DFT results

Compound & Space group & System & observed & Functional & Remark & Result \\
\hline
orthorhombic Sc$_{2}$In$_{3}$N$_{5}$ & #44 & - & - & MACE-MPA-0 (machine-learned potential) & - & lowest optical phonon at the zone centre (negative if imaginary) 75.09 cm⁻¹ \\
Cs4Sn3PbSb4 & P3m1 & -1.6% biaxial strain in the (10-10) plane & - & hybrid DFT (HSE06) & - & lowest optical phonon at the zone centre (negative if imaginary) 32.97 cm⁻¹ \\
ScAlN2 & P4/mmm & -0.8% biaxial strain in the (001) plane & - & DFT (PBEsol) & - & lowest optical phonon at the zone centre (negative if imaginary) 151.3 cm⁻¹ \\
cubic HfNbZn$_{2}$ & #225 & - & - & DFT (PBEsol) & - & lowest optical phonon at the zone centre (negative if imaginary) 143.6 cm⁻¹ \\
alpha-SnS & Pnma & +1.2% biaxial strain in the (010) plane & unstrained SnS (Pnma): thermal conductivity = 1.918 W/(m K) (polycrystal, 99% dense, 323 K, total conductivity from thermal diffusivity) & DFT (r2SCAN) & - & lowest optical phonon at the zone centre (negative if imaginary) 36.26 cm⁻¹; mean lattice thermal conductivity at 300 K 2.805 W/(m K); mean lattice thermal conductivity at 300 K with a single isotope of each element 2.888 W/(m K) \\
monoclinic Cu$_{2}$In & #15 & - & - & DFT (r2SCAN) & - & lowest optical phonon at the zone centre (negative if imaginary) 45.31 cm⁻¹ \\
LuAlO3 & Imma & - & - & DFT (PBEsol) & - & lowest optical phonon at the zone centre (negative if imaginary) 75.81 cm⁻¹ \\
hexagonal AuIrO$_{2}$ & #194 & on the lattice of AuAlO2 & - & hybrid DFT (HSE06) & - & lowest optical phonon at the zone centre (negative if imaginary) 16.94 cm⁻¹ \\
CsLi2Sb & Fm-3m & - & - & HSE12 & - & lowest optical phonon at the zone centre (negative if imaginary) 69.47 cm⁻¹ \\
monoclinic Ni$_{3}$Ag$_{2}$IrCu$_{9}$ & #8 & - & - & PET-OMat-S (machine-learned potential) & - & lowest optical phonon at the zone centre (negative if imaginary) 60.68 cm⁻¹ \\
YPdAu4 & F-43m & - & - & hybrid DFT (HSE06) & - & lowest optical phonon at the zone centre (negative if imaginary) 32.21 cm⁻¹ \\
orthorhombic Ti$_{3}$W$_{2}$Zn & #65 & - & - & MACE-MPA-0 (machine-learned potential) & - & lowest optical phonon at the zone centre (negative if imaginary) 84.84 cm⁻¹ \\
orthorhombic MoNi & #51 & on the lattice of MoIr & - & MACE-MPA-0 (machine-learned potential) & - & lowest optical phonon at the zone centre (negative if imaginary) 28.12 cm⁻¹ \\
cubic AlPdNiIn & #216 & - & - & DFT (PBEsol) & - & lowest optical phonon at the zone centre (negative if imaginary) 118.7 cm⁻¹; electrons' mean free path at 300 K 9.549 nm \\
tetragonal SrCu$_{2}$ & #141 & - & - & DFT (PBEsol) & - & lowest optical phonon at the zone centre (negative if imaginary) 88.53 cm⁻¹; resistivity from phonons at 300 K (in the basal plane) 16.51 μΩ cm; resistivity from phonons at 300 K (along c) 8.170 μΩ cm; electron-phonon coupling constant λ 0.201; electrons' mean free path at 300 K 15.23 nm \\
La2AuZnSi2 & P-6m2 & - & - & DFT (PBEsol) & - & lowest optical phonon at the zone centre (negative if imaginary) 24.16 cm⁻¹ \\
InGaSeTe & P3m1 & - & - & optB88-vdW & - & lowest optical phonon at the zone centre (negative if imaginary) 27.88 cm⁻¹ \\
monoclinic In$_{6}$SbPTe$_{4}$ & #12 & - & - & SevenNet-l3i5 (machine-learned potential) & - & lowest optical phonon at the zone centre (negative if imaginary) 29.77 cm⁻¹ \\
CaInSiH & P3m1 & on the lattice of CaInGeH & - & DFT (LDA) & - & lowest optical phonon at the zone centre (negative if imaginary) 127.8 cm⁻¹ \\
monoclinic W$_{3}$Ge$_{5}$As & #5 & - & - & DFT (PBEsol) & - & lowest optical phonon at the zone centre (negative if imaginary) 95.80 cm⁻¹ \\
trigonal ScBi$_{3}$Sb$_{2}$S$_{9}$ & #156 & - & - & MACE-MPA-0+D3(BJ) (machine-learned potential) & - & lowest optical phonon at the zone centre (negative if imaginary) 14.54 cm⁻¹ \\
monoclinic CsVS$_{2}$ & #15 & on the lattice of CsVSe2 & - & DFT (PBEsol) & - & lowest optical phonon at the zone centre (negative if imaginary) 30.51 cm⁻¹ \\
Pt3Al5 & C2/m & - & - & EAM (force field) & doubtful: it relaxed to a cell whose proportions differ from the given one's by over 8% & lowest optical phonon at the zone centre (negative if imaginary) 59.19 cm⁻¹ \\
tetragonal Ag$_{2}$Cu$_{2}$TiTe$_{4}$ & #121 & -0.75% biaxial strain in the (001) plane & - & DFT (PBEsol) & - & lowest optical phonon at the zone centre (negative if imaginary) 46.32 cm⁻¹ \\
hexagonal Mg$_{2}$ZnTe$_{3}$ & #193 & - & - & DFT (PBEsol) & - & lowest optical phonon at the zone centre (negative if imaginary) 53.56 cm⁻¹; mean lattice thermal conductivity at 300 K 1.946 W/(m K); lattice thermal conductivity across the c axis at 300 K 1.939 W/(m K); lattice thermal conductivity along the c axis at 300 K 1.961 W/(m K); mean lattice thermal conductivity at 300 K with a single isotope of each element 1.976 W/(m K) \\
chalcopyrite CuInS2 & I-42d & -2% biaxial strain in the (100) plane & - & DFT (r2SCAN) & - & lowest optical phonon at the zone centre (negative if imaginary) 69.27 cm⁻¹ \\
rhombohedral TaS$_{2}$ (tantalum disulphide) & #166 & +4.5% shear strain between [11-20] and [1-100] & - & r2SCAN+D3(BJ) & - & lowest optical phonon at the zone centre (negative if imaginary) 221.8 cm⁻¹ \\
cubic Ni$_{2}$B (dinickel boride) & #225 & - & - & DFT (PBEsol) & - & lowest optical phonon at the zone centre (negative if imaginary) 323.0 cm⁻¹ \\
MgScPt & I4mm & - & - & DFT (r2SCAN) & - & lowest optical phonon at the zone centre (negative if imaginary) 143.2 cm⁻¹ \\
Zn4SnSiO8 & I-4 & - & - & DFT (PBEsol) & - & lowest optical phonon at the zone centre (negative if imaginary) 78.22 cm⁻¹; mean electronic relative permittivity 4.047; long-wavelength refractive index (mean over directions) 2.012; birefringence (extraordinary less ordinary index) -0.004 \\
1T-platinum disulphide & - & - & - & rev-vdW-DF2 & - & lowest optical phonon at the zone centre (negative if imaginary) 293.0 cm⁻¹ \\
V6GeSn & Pm-3 & - & - & DFT (PBEsol) & - & lowest optical phonon at the zone centre (negative if imaginary) 119.6 cm⁻¹ \\